{"compound": "TaV", "space_group": "Pm-3m", "method": "DFT-LDA", "mean density of states in a window of roughly ±0.4 eV centred on EF [states/eV per atom]": 1.477, "mixing enthalpy (reference states: V and Ta, both in space group Im-3m) [meV per atom]": 23.43}
{"compound": "trigonal AlGaN2", "space_group": "P3m1", "system": "V_{Ga}⁰, 36-atom cell, μi = μi(pure element)", "method": "PBE+D3(BJ)", "remark": "doubtful: it includes the strain energy of another functional's geometry", "formation energy E_f [eV]": 7.63}
{"compound": "hexagonal PdNi3", "space_group": "P6_3/mmc", "method": "PET-OMat-S (machine-learned potential)", "lowest zone-center optical phonon frequency (negative if imaginary) [cm⁻¹]": 95.16}
{"compound": "cubic rhodium dihydride (RhH2)", "space_group": "Fm-3m", "method": "the learned potential PET-MAD, at its own relaxed structure and not DFT's", "equilibrium volume predicted by a machine-learned interatomic potential [Å3/atom]": 6.76, "MLIP formation energy (MLIP-relaxed structures) [eV per atom]": 0.053, "formation energy with respect to competing phases, with relaxations and energies from the same ML interatomic potential [meV per atom]": 53}
{"compound": "hexagonal AgCeSi", "space_group": "P6_3mc", "method": "DFT (r2SCAN)", "mean atomic volume [Å3/atom]": 22.9}
{"compound": "orthorhombic CoScSb", "space_group": "Pnma", "system": "ISPIN = 1", "method": "DFT (r2SCAN)", "mean atomic volume [Å3/atom]": 17.7}
{"compound": "Zr8Ti2Sb7", "space_group": "Pnnm", "method": "DFT (r2SCAN)", "formation energy from the elements [eV per atom]": -0.78}
{"compound": "hexagonal Al2RhTi", "space_group": "P-6m2", "method": "DFT (r2SCAN)", "theoretical band gap [eV]": 0.00}
{"compound": "Fe2O2(OH)Cl", "space_group": "Pmn21", "method": "r2SCAN+U+rVV10", "energy above the convex hull of competing phases [meV per atom]": 53}
{"compound": "hexagonal NbNaO2", "space_group": "P6_3/mmc", "method": "DFT (PBEsol)", "net spin moment [Bohr magnetons per atom]": 0.00}
{"compound": "rhombohedral Pb2Tl2Se3", "space_group": "R-3m", "method": "r2SCAN+rVV10", "mean atomic volume [Å3/atom]": 30.4}
{"compound": "trigonal SnSiGe2", "space_group": "P3m1", "system": "Sb_{Sn}, 1 out of 9", "method": "DFT-LDA", "remark": "doubtful", "ΔE_sub [eV]": 0.40}
{"compound": "rhombohedral Al4InP5", "space_group": "R3m", "system": "gap: HSE06, wavelength: 589, thickness: 500", "method": "DFT (r2SCAN)", "theoretical EP at the smallest direct gap [eV]": 0.12}
{"compound": "orthorhombic vanadium monoxide (VO)", "space_group": "Pmmn", "experimental value": "VO (Fm-3m): formation enthalpy -100 kcal/mol (298 K)", "method": "HSE06+D3", "formation energy from the elements [eV per atom]": -2.46}
{"compound": "O'3-NaNiO2", "space_group": "C2/m", "experimental value": "density 4.72 g/cm³ (monoclinic low-temperature form)", "method": "r2SCAN+U+rVV10", "density [g cm⁻³]": 4.86, "energy above the convex hull of competing phases [meV per atom]": -37}
{"compound": "tetragonal zirconium germanate (ZrGeO4)", "space_group": "I-4m2", "system": "external pressure of 4 GPa", "method": "DFT (PBEsol)", "lowest zone-center optical phonon frequency (negative if imaginary) [cm⁻¹]": 158.5, "mean clamped-ion dielectric constant": 4.377, "n∞ (orientational average)": 2.092, "linear birefringence (e-ray index minus o-ray index)": 0.019}
{"compound": "trigonal B3AsO6", "space_group": "P31m", "method": "r2SCAN+rVV10", "shear modulus of elasticity [GPa]": 36, "E-modulus [GPa]": 90}
{"compound": "triclinic Al2MgGeO6", "space_group": "P-1", "method": "DFT (r2SCAN)", "shear modulus of elasticity [GPa]": 132, "E-modulus [GPa]": 331}
{"compound": "orthorhombic SnGe2SiO8", "space_group": "Cmmm", "system": "ε_[100] = -0.5%, uniaxial", "method": "DFT (PBEsol)", "static relative permittivity": 14.6}
{"compound": "trigonal Zr3CuTe6", "space_group": "P31m", "system": "compare: mixture", "method": "DFT-LDA", "LDA equilibrium volume [Å3/atom]": 25.80, "LDA formation energy [eV per atom]": -0.781}
{"compound": "zinc-blende CdTe", "space_group": "F-43m", "experimental value": "linear thermal expansion coefficient 4.9 10⁻⁶/K (300 K)", "method": "DFT (PBEsol)", "remark": "doubtful", "average linear CTE at room temperature [ppm/°C]": 5.016}
{"compound": "Ta2VCAs", "space_group": "Cmcm", "method": "DFT (r2SCAN)", "theoretical band gap [eV]": 0.00}
{"compound": "monoclinic BeMoTa2B5", "space_group": "C2", "system": "H_{i}", "method": "DFT (r2SCAN)", "binding energy for single-H insertion [eV]": -2.01, "relaxation volume of one H interstitial [Å3]": 3.1, "net spin moment change of the simulation cell after inserting one hydrogen atom [Bohr magnetons]": 0.00}
{"compound": "monoclinic Zn2Ba3As2O2", "space_group": "C2/m", "method": "derived from G₀W₀@r2SCAN (with r2SCAN's spin-orbit coupling added)", "theoretical G0W0+SOC band-gap mismatch relative to a target of 1.7 eV [eV]": 0.26}
{"compound": "rhombohedral RbAlSe2O6", "space_group": "R-3m", "method": "DFT (r2SCAN)", "self-trapping energy EST of a hole [eV]": 0.81, "STH level depth [eV]": 2.21}
{"compound": "hexagonal cobalt(II) oxide", "system": "double counting: following, kelvin: 600", "method": "PBEsol+DMFT at 600 K", "magnetic-ion contribution to the states at the poorer edge of the DMFT gap (0 if there is no gap or a wide band sets it) [%]": 0.0, "site-averaged persistent magnetic moment μ_Co in DMFT [Bohr magnetons]": 2.9}
{"compound": "tetragonal RhCo", "space_group": "P4/nmm", "method": "DFT (PBEsol)", "largest local moment [Bohr magnetons]": 1.69, "saturation magnetization [T]": 0.00, "absolute spin polarisation at the Fermi level [%]": 0.0, "energy gain of the FM state over the most stable alternative spin configuration [meV per magnetic atom]": -12}
{"compound": "tetragonal AlGa2As3", "space_group": "I-4m2", "system": "ε_[100] = +1.5%, uniaxial", "method": "PET-MAD-S 1.6 (machine-learned potential)", "energy difference ΔE with respect to the unstrained lattice [meV per atom]": 1.681, "uniaxial stress (+ tensile, − compressive) [GPa]": 1.550}
{"compound": "3C-silicon carbide", "space_group": "F-43m", "experimental value": "volume 10.35 Å³/atom (diffraction)", "method": "rev-vdW-DF2", "mean atomic volume [Å3/atom]": 10.5}
{"compound": "orthorhombic InPb2Cl5", "space_group": "Amm2", "method": "HSEsol", "net spin moment [Bohr magnetons per atom]": 0.00}
{"compound": "monoclinic W2GaCuO8", "space_group": "P2", "method": "mBJ", "remark": "doubtful", "mh* (harmonic average over directions) [m₀]": 3.110}
{"compound": "tetragonal OsLiO4", "space_group": "I-4", "method": "DFT (PBE)", "mean atomic volume [Å3/atom]": 25.6}